First-principles data

Crystal & Space group & Case & Functional & Remark & Result & expt. \\
\hline
manganese selenogallate & P$\bar{4}$2m & (001) surface plane, outermost layer half a plane of Mn, subsurface 2 Se, from the bulk band edges & r²SCAN+rVV10 & - & conduction band minimum below the vacuum level 4.95 eV & - \\
UBi$_{3}$Tl$_{3}$S$_{8}$ & R$\bar{3}$m & - & HSE06 & - & computed band gap 1.26 eV & - \\
V$_{2}$Bi$_{4}$O$_{11}$ & Cm & - & r²SCAN & signs depend on the cell's orientation & piezoelectric modulus d$_{31}$ 4.6 pC/N; piezoelectric modulus d$_{32}$ -4.3 pC/N; piezoelectric modulus d$_{33}$ 34.6 pC/N; piezoelectric modulus d$_{35}$ -38.5 pC/N & - \\
SnVP$_{2}$O$_{8}$ & P2$_{1}$/m & - & r²SCAN+U & - & B/G ratio 1.15; longitudinal acoustic velocity 5.33 km s⁻¹; v$_{t}$ 3.38 km s⁻¹; average acoustic velocity 3.72 km s⁻¹; Debye characteristic temperature 484 K; minimum lattice thermal conductivity κ$_{min}$ 1.3 W m⁻¹ K⁻¹ & - \\
Cu2(PO4)(OH) & P21/c & - & r²SCAN & - & root-mean-square displacement of copper atoms along a at 298 K 0.099 Å; r.m.s. amplitude of vibration of copper parallel to the b axis at 298 K 0.116 Å; rms displacement of Cu along c at 298 K 0.095 Å; root-mean-square displacement of hydrogen atoms along a at 298 K 0.192 Å; r.m.s. amplitude of vibration of hydrogen parallel to the b axis at 298 K 0.128 Å; rms displacement of H along c at 298 K 0.165 Å & - \\
ScNp$_{3}$U$_{2}$P$_{6}$ & C2/m & - & r²SCAN & - & absolute local spin moment on U including SOC 1.99 μB; absolute local spin moment on Np including SOC 3.37 μB; total spin magnetization with SOC 15.97 μB per formula unit & - \\
C$_{8}$H$_{10}$Br$_{2}$N$_{6}$O$_{2}$Zn & P$\bar{1}$ & - & r²SCAN+rVV10 & - & m$_{e}$* 11.00 m_e & - \\
FeZnSi$_{2}$O$_{6}$ & C2/c & - & HSE06 & - & size of the largest magnetic moment inside any iron atomic sphere 3.44 μB & - \\
gallium monoarsenide & - & - & AFQMC on cohesion (with the RPA's size correction) & - & E$_{coh}$ (AFQMC) 3.39 eV per atom; relative correlation contribution to the cohesive energy 48.9 % & cohesive energy = 3.26 eV per atom \\
Ni$_{2}$La$_{5}$SrN$_{6}$ & P4/mmm & - & r²SCAN & - & modulus of rigidity 58 GPa; E-modulus 150 GPa & - \\
GaZn$_{2}$Rh$_{5}$B$_{2}$ & P4/mbm & - & r²SCAN & - & ⟨q$_{Bader}$⟩(Rh) -0.42 e; ⟨q$_{Bader}$⟩(Zn) 0.67 e; ⟨q$_{Bader}$⟩(Ga) 0.51 e; ⟨q$_{Bader}$⟩(B) 0.11 e & - \\
CuHg & P$\bar{6}$m2 & - & LAK & - & formation enthalpy 0.46 eV per atom & - \\
La2YRh & Cmcm & - & r²SCAN & - & shortest La–Rh distance 2.88 Å; shortest Y–Rh distance 2.94 Å & - \\
BeSe (110)/cubic ZrO$_{2}$ (110) heterostructure & - & - & r²SCAN+rVV10 with HSE06 band edges & - & VBM of BeSe relative to ZrO$_{2}$ 3.24 eV; CBM of BeSe relative to ZrO$_{2}$ 1.59 eV & - \\
antipolar orthorhombic hafnium(IV) oxide & - & - & GW (G0W0@r²SCAN) & - & computed direct band gap 6.60 eV; quasiparticle renormalization factor Z at the VBM 0.78; Z$_{CBM}$ 0.83; bandgap calculated with spin–orbit coupling (SOC) 6.41 eV; computed minimum direct band gap with spin-orbit coupling 6.58 eV & HfO2 (P21/c): band gap = 5.9 eV; HfO2 (monoclinic, P21/c): smallest direct gap = 5.61 eV (powder, 300 K, diffuse reflectance) \\
InNd3S6 & Pnnm, No. 58 & - & r²SCAN & - & mass density 5.32 g cm⁻³ & - \\